According to r2SCAN meta-GGA, Ba3Cu2S2F4 (space group I4/mmm) has a mean atomic volume of 19.2 Å³ per atom. At the r2SCAN+rVV10 level, rhombohedral gallium aluminum bismuth antimonide (GaAlBiSb) (space group R3m, #160) shows a mean atomic volume of 30.2 Å³ per atom. According to r2SCAN meta-GGA, cubic beryllium gallium oxide (BeGa₂O₄) (space group Fd3̄m, #227) has a mean atomic volume of 9.0 Å³ per atom. At the DFT (PBE) level, monoclinic copper niobium oxide (CuNbO₃) (space group C2/m, #12) shows a mean atomic volume of 14.5 Å³ per atom. Experimentally, it has a volume of 13.54 Å³/atom (diffraction).